Researchers measured Ce2O3 (hexagonal A-type, P-3m1, 5 atoms per cell, powder X-ray diffraction) and found that its unit cell volume is 79.47 Å³.

Researchers measured B2H12C8N4O5 (P21212, Z = 2, 120 K, diffraction) and found that its unit cell volume is 585.4 Å³.

When Co2VGa (Fm-3m, Z = 4) is measured, the unit cell volume is 193 Å³.

Researchers measured NiTe (NiAs type, P63/mmc, Z = 2, X-ray diffraction) and found that its unit cell volume is 73.8 Å³.

When Rb3MnF7 (P4/mbm, 22 atoms per cell, diffraction) is measured, the unit cell volume is 381.7 Å³.

When Al2O3 (hexagonal, R-3c, hexagonal axes, Z = 6, single crystal) is measured, the unit cell volume is 253.8 Å³.

When HfSiO4 (zircon, I41/amd, 24 atoms per cell) is measured, the unit cell volume is 257.6 Å³.

When C3S4 (P-421c, Z = 8, 293 K, diffraction) is measured, the unit cell volume is 1087 Å³.

Researchers measured CdS (wurtzite, P63mc, Z = 2, 300 K) and found that its unit cell volume is 99.56 Å³.

When NaAlSi3O8 (P-1, Z = 2, diffraction) is measured, the unit cell volume is 332 Å³.

When YB12 (UB12 type, Fm-3m, 52 atoms per cell) is measured, the unit cell volume is 422.9 Å³.

Researchers measured SnFe3C (cubic antiperovskite, Pm-3m, Z = 1) and found that its unit cell volume is 57.83 Å³.

When Ce3Sb5Pd6 (Pmmn, 28 atoms per cell, diffraction) is measured, the unit cell volume is 604.1 Å³.

Researchers measured CuSnF6 (P-1, Z = 1, diffraction) and found that its unit cell volume is 107.5 Å³.

When CaN2 (I4/mmm, Z = 2, 298 K, powder X-ray diffraction) is measured, the unit cell volume is 76.47 Å³.

Researchers measured NaFe4Sb12 (skutterudite, Im-3, Z = 2) and found that its unit cell volume is 772.6 Å³.

Researchers measured YCuAl (hexagonal ZrNiAl type, P-62m, Z = 3, 300 K, powder XRD) and found that its unit cell volume is 173.6 Å³.

Researchers measured LaB4 (P4/mbm, 20 atoms per cell, diffraction) and found that its unit cell volume is 224.3 Å³.

When Np3As4 (Th3P4 type, I-43d, 28 atoms per cell) is measured, the unit cell volume is 617.6 Å³.

Researchers measured Rb4ThMo4O16 (C2/c, Z = 4, 293 K, diffraction) and found that its unit cell volume is 1784 Å³.

Researchers measured NiS (R3m, hexagonal axes, Z = 9, diffraction) and found that its unit cell volume is 251.9 Å³.

Researchers measured K2Ca(CO3)2 (bütschliite, R-3m, hexagonal axes, Z = 3) and found that its unit cell volume is 454.2 Å³.

Researchers measured CdS (cubic, F-43m, Z = 4, 300 K) and found that its unit cell volume is 198.4 Å³.

Researchers measured Ca2MgSi2O7 (P-421m, 24 atoms per cell, diffraction) and found that its unit cell volume is 307.3 Å³.

Researchers measured Nb2CuO6 (P21/c, 36 atoms per cell, diffraction) and found that its unit cell volume is 408.6 Å³.

Researchers measured Pr3BWO9 (hexagonal breathing kagome, P63, 28 atoms per cell, neutron powder diffraction) and found that its unit cell volume is 362.6 Å³.

When NaP2H8C2NO6 (P-1, Z = 2, 298 K, diffraction) is measured, the unit cell volume is 384.6 Å³.

When SrGa2B2O7 (Cmcm, 48 atoms per cell, diffraction) is measured, the unit cell volume is 560.3 Å³.

Researchers measured EuS (Fm-3m, Z = 4) and found that its unit cell volume is 212.6 Å³.

Researchers measured Mn3Fe2Si3 (hexagonal Mn5Si3-type, P63/mcm, Z = 2, single crystal, 300 K, synchrotron single-crystal X-ray diffraction) and found that its unit cell volume is 193.4 Å³.

Researchers measured Ba3Sr2Ta4O15 (alloy, P-3m1, 24 atoms per cell, powder XRD) and found that its unit cell volume is 333.8 Å³.

When CaB6 (cubic, Pm-3m, 7 atoms per cell) is measured, the unit cell volume is 71.22 Å³.